Simulation summary

rock-salt CsCl in Fm-3m was studied in r²SCAN+rVV10, where its volume equals 41.5 Å³ per atom. When it is measured, the volume is 43.24 Å³/atom (diffraction).